DFT results

Measurements on TaIr (Pmma) find a volume of 15.47 Å³/atom (diffraction). r2SCAN meta-GGA gives TaIr (Pmma) a volume of 16 Å³/atom.
r²SCAN+rVV10 predicts that Ca$_{3}$SiO$_{4}$Br$_{2}$ (P$\bar{1}$, triclinic) has a volume of 18 Å³/atom.
r2SCAN meta-GGA gives CaAg5 (P6/mmm) a volume of 21 Å³/atom.
r2SCAN meta-GGA predicts that BiYLi$_{2}$S$_{4}$ (P2/m, monoclinic) has a volume of 21 Å³/atom.
r²SCAN+U+rVV10 predicts that NiNbF8 (R3) has a volume of 12 Å³/atom.
r2SCAN meta-GGA predicts that Al$_{2}$Zn$_{3}$Sr (Cmcm, orthorhombic) has a volume of 20 Å³/atom.
r²SCAN+rVV10 predicts that OsRbOBr$_{4}$ (C2/m, monoclinic) has a volume of 26 Å³/atom.
DFT (PBEsol) gives CuMn2GeO6 (R3) a volume of 10 Å³/atom.
In experiments on TiFe2O5 (C2/c), the volume is 10.43 Å³/atom (diffraction). r²SCAN+U predicts that TiFe$_{2}$O$_{5}$ (Cmc2$_{1}$, orthorhombic) has a volume of 11 Å³/atom.
r2SCAN meta-GGA predicts that YbPbBa$_{2}$O$_{6}$ (P$\bar{1}$, triclinic) has a volume of 16 Å³/atom.
r2SCAN meta-GGA gives SnTa$_{6}$C$_{5}$ (P$\bar{3}$m1, trigonal) a volume of 13 Å³/atom.
r2SCAN meta-GGA predicts that V$_{4}$NbZr (F$\bar{4}$3m, cubic) (+1% uniaxial strain along [111]) has a volume of 16 Å³/atom.
HSE06 hybrid DFT predicts that WTaN$_{2}$ (Pc, monoclinic) has a volume of 10 Å³/atom.
r2SCAN meta-GGA predicts that Zn$_{10}$Ag$_{2}$Mg (Fmmm, orthorhombic) has a volume of 16 Å³/atom.
r2SCAN meta-GGA predicts that NbAgF$_{6}$ (P$\bar{3}$1c, trigonal) has a volume of 16 Å³/atom.
HISS gives Heusler AlIr$_{2}$Mn a volume of 14 Å³/atom.
r2SCAN meta-GGA gives Ag3VS4 (Pmn21) a volume of 22 Å³/atom.
SevenNet-l3i5 (machine-learned potential) gives Sc$_{2}$S (P6$_{3}$mc, hexagonal) a volume of 21 Å³/atom.
r2SCAN meta-GGA predicts that ordered Mg$_{0.2}$Cd$_{0.6}$Hg$_{0.2}$S (R3m, rhombohedral) has a volume of 25 Å³/atom.
PET-OMAD-S (machine-learned potential) gives In$_{3}$Pd$_{4}$ (R$\bar{3}$, rhombohedral) a volume of 17 Å³/atom.
r2SCAN meta-GGA gives SrLiAgO2 (P-4m2) a volume of 15 Å³/atom.
r²SCAN+rVV10 predicts that Tl$_{2}$Na$_{2}$Cl$_{7}$ (C2/m, monoclinic) has a volume of 30 Å³/atom.
r2SCAN meta-GGA gives SnZn$_{3}$Sr$_{2}$Ge$_{4}$ (P$\bar{4}$m2, tetragonal) a volume of 22 Å³/atom.
r2SCAN meta-GGA gives Pt$_{5}$PdMg$_{2}$ (Pbam, orthorhombic) a volume of 15 Å³/atom.